First-principles data

r2SCAN meta-GGA gives Cu₄IrTa (F4̄3m) a lattice constant a of 6.704 Å, a density of 13.83 g/cm³ and a mean distance to the nearest neighbour of 2.502 Å.
r2SCAN meta-GGA gives Cu₄CaP₂ (R3̄m) (+0.5% (0001) biaxial strain) a lattice constant a of 4.013 Å, a lattice constant c of 22.30 Å, a density of 5.705 g/cm³, a mean distance to the nearest neighbour of 2.429 Å, a shortest distance from P to its first shell of neighbours of 2.336 Å and a longest distance from P to its first shell of neighbours of 2.338 Å.
r2SCAN meta-GGA gives HgMgO₂ (R3̄m) a lattice constant a of 3.199 Å and a lattice constant c of 18.04 Å.
r2SCAN meta-GGA predicts that GeSiO4 (Cmmm) (-2% biaxial strain in the (001) plane) has a lattice constant a of 5.927 Å, a lattice constant b of 5.990 Å, a lattice constant c of 2.809 Å, a density of 5.485 g/cm³, a mean distance to the nearest neighbour of 1.784 Å and a shortest distance from Ge to its first shell of neighbours of 1.855 Å.
DFT (PBE) predicts that bixbyite In₂O₃ (Ia3̄) has a lattice constant a of 10.286 Å. As measured, In2O3 (Ia-3) has a = 10.118 Å (bulk).
r2SCAN meta-GGA gives Ni₄Mn₂NbTa (P4/mmm) (-1% strain applied along the [001] axis) a lattice constant a of 3.700 Å, a lattice constant c of 7.422 Å, a density of 10.11 g/cm³, a mean distance to the nearest neighbour of 2.612 Å, a shortest distance from Ni to its first shell of neighbours of 2.611 Å and a longest distance from Ni to its first shell of neighbours of 2.630 Å.
BEEF-vdW predicts that Zr₂Ba₃S₇ (P4₂/mnm) has a lattice constant a of 7.164 Å and a lattice constant c of 25.572 Å. In the lab, Zr2Ba3S7 (P42/mnm) shows a = 7.071, c = 25.418 Å (n=2 Ruddlesden-Popper, tetragonal, single crystal, 100 K, single-crystal X-ray diffraction).
r2SCAN meta-GGA predicts that Re replacing Ta in TaLi₇O₆ (R3) (site fraction 1/4) has a lattice constant a of 5.510 Å, a lattice constant c of 14.54 Å, a mean distance from the doped site to its 6 nearest neighbours of 1.993 Å and a change in volume per atom of -0.461 %.
r2SCAN meta-GGA gives Zr substituting for Hf in Hf6O (R-3) (1 in 24) a lattice constant a of 5.554 Å, a lattice constant c of 15.30 Å, a mean distance from the doped site to its nearest neighbour of 2.288 Å and a change in volume per atom of 0.225 %.
rev-vdW-DF2 gives VW₃S₇Te (P3m1) (treated as non-magnetic) a lattice constant a of 3.208 Å, a lattice constant c of 25.08 Å, a density of 7.089 g/cm³ and a mean distance to the nearest neighbour of 2.426 Å.
r²SCAN+D3(BJ) predicts that C₄H₈N₃O₄As (P1) (P = 2 GPa) has a lattice constant a of 4.533 Å, a lattice constant c of 6.534 Å, a density of 2.261 g/cm³, a mean distance to the nearest neighbour of 1.170 Å, a shortest distance from As to its first shell of neighbours of 1.489 Å and a longest distance from As to its first shell of neighbours of 1.726 Å.
r2SCAN meta-GGA predicts that NiYSi (P4/nmm) has a lattice constant a of 4.068 Å, a lattice constant c of 6.413 Å, a density of 5.498 g/cm³ and a mean distance to the nearest neighbour of 2.535 Å.
r²SCAN+D3(BJ) predicts that K substituting for Bi in rhombohedral Bi2Se3 (R-3m) (1 in 14) has a lattice constant a of 4.155 Å, a lattice constant c of 29.10 Å, a mean distance from the doped site to its 6 nearest neighbours of 3.181 Å and a change in volume per atom of -0.458 %.
r²SCAN+D3(BJ) gives cinnabar (HgS) (-1.6% (112̄0) biaxial strain) a lattice constant a of 4.141 Å, a lattice constant c of 9.396 Å, a density of 8.195 g/cm³, a mean distance to the nearest neighbour of 2.382 Å, a shortest distance from S to its first shell of neighbours of 2.380 Å and a longest distance from S to its first shell of neighbours of 2.384 Å. In the lab, unstrained HgS (cinnabar, P3121) shows a = 4.148, c = 9.496 Å. In the lab, unstrained HgS (trigonal, red, P3121) shows a density of 8.1 g/cm³ (293 K).
r2SCAN meta-GGA predicts that CdAgKSeS (P1̄) has a lattice constant a of 5.648 Å, a lattice constant b of 6.996 Å, a lattice constant c of 7.264 Å, a density of 4.433 g/cm³ and a mean distance to the nearest neighbour of 2.609 Å.
r2SCAN meta-GGA gives GaCuNiRh (F4̄3m) a lattice constant a of 5.812 Å, a density of 9.976 g/cm³, a mean distance to the nearest neighbour of 2.517 Å and a shortest distance between two atoms of 2.517 Å.
rev-vdW-DF2 gives Ni31Si12 (P321) a lattice constant a of 6.645 Å and a lattice constant c of 12.235 Å. In the lab, it shows a = 6.671 Å (trigonal P321, diffraction).
r2SCAN meta-GGA predicts that AlGa₃PAs₃ (P3m1) has a lattice constant a of 3.959 Å, a lattice constant c of 13.06 Å, a density of 4.608 g/cm³ and a mean distance to the nearest neighbour of 2.417 Å.
r2SCAN meta-GGA gives Al replacing Ni (site 5 of 5) in Ni₅Fe₃Mn₄ (Cm) (site fraction 1/15) (remark: not the ground state) a lattice constant a of 8.286 Å, a lattice constant b of 3.571 Å, a lattice constant c of 10.50 Å, a mean distance from the doped site to its 12 nearest neighbours of 2.587 Å and a change in volume per atom of 0.363 %.
r²SCAN+D4 predicts that tetragonal TlSe has a lattice constant a of 8.141 Å and a lattice constant c of 7.115 Å. Experimentally, it has a = 8.03, c = 7.014 Å.
r2SCAN meta-GGA gives Pb₄S₃Se (Cmmm) a lattice constant a of 8.522 Å, a lattice constant b of 24.11 Å and a lattice constant c of 4.261 Å.
r2SCAN meta-GGA gives Sn2OFBr (Cmme) a lattice constant a of 5.683 Å, a lattice constant b of 12.61 Å, a lattice constant c of 5.716 Å, a density of 5.712 g/cm³ and a mean distance to the nearest neighbour of 2.487 Å.
r2SCAN meta-GGA predicts that Co₃HfSc₂ (P4/mmm) has a lattice constant a of 3.148 Å, a lattice constant c of 9.460 Å, a density of 7.886 g/cm³, a mean distance to the nearest neighbour of 2.705 Å and a mean distance from Hf to its 8 nearest neighbours of 2.692 Å.
DFT (PBEsol) predicts that vanadium replacing Nb (7-fold site) in Nb₅Te₄ (I4/m) (site fraction 1/15) has a lattice constant a of 10.24 Å, a lattice constant c of 3.625 Å, a mean distance from the doped site to its 7 nearest neighbours of 2.772 Å and a change in volume per atom of -0.712 %.